PBEsol gives CdHfPd2 (Fm-3m, No. 225) a bulk modulus of 162 GPa.

rVV10 predicts that MgZnHgCl6 (Cm) has a bulk modulus of 26 GPa.

r2SCAN predicts that AuZr (P4/mmm, No. 123) has a bulk modulus of 122 GPa.

SevenNet-0 (machine-learned potential) predicts that O5Pb3Ti (P21, No. 4) has a bulk modulus of 16 GPa.

PBEsol predicts that CrCs2F6Na (Fm-3m, No. 225) has a bulk modulus of 41 GPa.

PET-OMat-S (machine-learned potential) gives AgInSr (C2/m, No. 12) a bulk modulus of 38 GPa.

r2SCAN predicts that Ba2CuPt3Si4 (P-4m2, No. 115) has a bulk modulus of 82 GPa.

r2SCAN gives Sc3O (P6322) a bulk modulus of 91 GPa.

r2SCAN predicts that D022 Pt3Ta (I4/mmm, No. 139) has a bulk modulus of 287 GPa.

r2SCAN gives Fe3GaN (R-3m, No. 166) a bulk modulus of 163 GPa.

r2SCAN gives Ag3BaMg2 (Cmcm, No. 63) a bulk modulus of 39 GPa.

optB86b-vdW gives α-dysprosium a bulk modulus of 43 GPa. Experimentally, Dy (P63/mmc) has a bulk modulus of 40.5 GPa (CRC handbook value).

r2SCAN gives C4HfNb2Sc (R3m, No. 160) a bulk modulus of 252 GPa.

r2SCAN gives AlSc2Zn16 (R3m, No. 160) a bulk modulus of 98 GPa.

r2SCAN predicts that In2SiTe (I-42d, No. 122) has a bulk modulus of 46 GPa.

r2SCAN predicts that MnO2S2Sr2Zn (P3m1, No. 156) has a bulk modulus of 68 GPa.

r2SCAN predicts that MgNa2Sn (P63/mmc, No. 194) has a bulk modulus of 26 GPa.

r2SCAN predicts that As3Ca2Mg2 (C2/m, No. 12) has a bulk modulus of 52 GPa.

r2SCAN+U gives La2Mo2O7 (Pnnm) a bulk modulus of 137 GPa.

r2SCAN predicts that osmium digermanide (C2/m, No. 12) has a bulk modulus of 181 GPa.

r2SCAN predicts that Mn4FeSiB2 (I4/mcm) has a bulk modulus of 182 GPa.

r2SCAN+rVV10 predicts that Ba2Bi2Sr (Ibam, No. 72) has a bulk modulus of 25 GPa.

r2SCAN+rVV10 predicts that KPt2Te3 (R-3m) has a bulk modulus of 31 GPa.

r2SCAN gives H2Nb3 (C2/m, No. 12) a bulk modulus of 185 GPa.